First-principles data

F-43m GaP(110) on Fm-3m Rb2S(110) by r2SCAN+rVV10 with HSE06 band edges -> valence band lineup (GaP measured from Rb$_2$S) 1.42 eV, conduction band lineup (GaP measured from Rb$_2$S) 0.67 eV
Ge2Te3 (space group P-31m), +1.5% uniaxial strain along [0001], other dimensions held by TASK -> density of states within about 0.2 eV of the Fermi energy 0.330 states/eV per atom
Na$_2$Mn$_2$Si$_2$O$_7$ (space group P2$_1$/c) by r2SCAN+U -> ΔE$_f$ -2.58 eV atom⁻¹
Na2Pb3US6 (space group C2/m) by r2SCAN+rVV10 -> conduction-band effective mass along b 5.0 m₀, effective mass of conduction electrons along a direction inclined 3° to the reciprocal lattice vector a* 15 m₀, electron effective mass at 3° from the c axis 35 m₀
WS$_2$/HfS$_3$ heterobilayer by r2SCAN+rVV10 with HSE06 band edges (remark: this method failed a lab check: barrier for holes) -> valence band lineup (HfS$_3$ measured from WS$_2$) -0.693 eV
amorphous Ta38Ni26B22W14 by r2SCAN (remark: a learned potential made the glass; this method failed its lab check) -> κ$_e$ + κ$_L$ at 100 K 1.76 W/m·K, κ$_e$ + κ$_L$ at 150 K 2.49 W/m·K, κ$_e$ + κ$_L$ at 200 K 3.21 W/m·K, κ$_e$ + κ$_L$ at 250 K 3.91 W/m·K, κ$_e$ + κ$_L$ at 400 K 6.02 W/m·K, κ$_e$ + κ$_L$ at 500 K 7.45 W/m·K
Th3P4-type La$_3$Se$_4$ by r2SCAN -> EPC constant λ 1.56, percentage of the electron-phonon coupling constant λ from the three lowest branches 14 %, superconducting transition temperature 13 K, T$_c$^aniso 13 K, McMillan superconducting critical temperature 12 K, Allen-Dynes superconducting critical temperature 13 K [measured: electron–phonon coupling constant 0.87 (by McMillan's formula, Tc and heat capacity), superconducting temperature 8.6 K (Th3P4 type, stoichiometric composition)]
CuMnSbS$_4$ (space group Imma), at 300 K by r2SCAN -> median mean free path of heat-carrying phonons 82 nm, median v$_g$ (heat carriers) 2.7 km/s, median lifetime of heat-carrying phonons 22 ps
α-quartz silica, H interstitial migration, +1 charge state by RPA+ on r2SCAN's orbitals (remark: this method missed its lab check) -> E$_m$ along [0 0 1] 0.41 eV
Ba2ScWO6 (space group R-3m) by r2SCAN+U -> Pugh ratio (K/G) 2.94, longitudinal acoustic velocity 5.72 km/s, sound velocity v$_T$ (shear mode) 2.77 km/s, average sound velocity 3.11 km/s, Debye temperature 386 K, κ$_{min}$ 1.1 W/m·K
Ba$_2$Pt$_4$GeSb$_3$ (space group P-4m2) by r2SCAN -> calculated density 10.6 g/cc
carbon substituting for nitrogen at the Pt(311)/GaN(10-10) interface, 2.02×10¹⁴ per cm² by r2SCAN (remark: an idealized interface; this method failed its lab check on Si and Ge) -> dopant energy at the interface relative to that in bulk GaN -1.60 eV, electron Schottky barrier height shift, doped minus undoped 0.12 eV
orthorhombic silicon diarsenide (space group Pbam), N$_{As}$ center, site 4g at 0.17 0.29 0, in the growth that favours it most by r2SCAN+rVV10 with HSE06 band edges -> formation energy (E$_F$ = E$_g$/2) 1.53 eV
ZrTe(11-20) (P-6m2) on top of Bi$_4$O$_7$(010) (P-1) by r2SCAN+rVV10 with HSE06 band edges (remark: this method failed a lab check: a barrier's change between two metals on one substrate) -> n-type SBH 0.18 eV, p-type SBH 1.91 eV
Ac$_3$LuO$_6$ (space group Cm) by PBEsol -> transverse acoustic velocity v$_T$ in polycrystalline form 1.951 km/s, θ$_D$^el 254.0 K
K2BeH4 (space group Pnma) by r2SCAN -> density of states effective mass for electrons 1.7 m₀, conduction-band effective DOS at 300 K 5.6e+19 per cm³, CB1–CB2 separation 0.00 eV, hole effective mass 3.1 m₀, hole density-of-states effective mass 5.5 m₀, effective valence band density of states (300 K) 3.2e+20 per cm³
ordered Ta$_{0.8}$Nb$_{0.2}$ (space group I4/m) by r2SCAN -> DOS at the Fermi level 1.29 per eV per atom
LaGdV$_2$O$_8$ (space group I-4m2) by r2SCAN -> Gd 4f orbital occupancy per atom 7.1, band center ε_4f − E$_{VBM}$ of occupied Gd states -2.19 eV, V 3d orbital occupancy per atom 2.9, band center ε_3d − E$_{VBM}$ of occupied V states -2.85 eV, O 2p orbital occupancy per atom 4.8, band center ε_2p − E$_{VBM}$ of occupied O states -1.80 eV
BaAl$_2$(P$_2$O$_7$)$_2$ (space group P-1), N$_{O}$ center, site 2i at 0.32 0.37 0.24, in the growth that favours it most by r2SCAN with HSE06 band edges -> formation energy (E$_F$ = E$_g$/2) 2.09 eV
Rb$_2$SnI$_2$Br$_4$ (space group I4/mmm) by r2SCAN+rVV10 -> conduction-band effective mass 0.31 m₀
Zr$_3$S$_2$Se$_4$ (space group P-3m1), -1% biaxial strain in the (0001) plane by SCAN+rVV10 -> E$_{strain}$ 2.486 meV atom⁻¹, average in-plane stress (σ$_{xx}$ + σ$_{yy}$)/2 (tensile > 0) -1.552 GPa
ScNbPt$_2$Sn$_2$ (space group Pmn2$_1$) by r2SCAN -> C$_{44}$ 74.6 GPa, C$_{55}$ 74.5 GPa, C$_{66}$ 55.2 GPa
Ge(111) covered by NiSb by r2SCAN -> interfacial energy γ 0.65 J/m2
Ba$_2$GeSe$_2$S$_2$ (space group P2$_1$/m) by r2SCAN+rVV10 -> Ba a-axis RMS displacement at 298 K 0.122 angstrom, Ba rms displacement from equilibrium along b, ⟨u_b²⟩^(1/2), at 298 K 0.121 angstrom, root mean square atomic displacement (Ba, ∥ c, 298 K) 0.105 angstrom, Ge a-axis RMS displacement at 298 K 0.103 angstrom, Ge rms displacement from equilibrium along b, ⟨u_b²⟩^(1/2), at 298 K 0.100 angstrom, root mean square atomic displacement (Ge, ∥ c, 298 K) 0.104 angstrom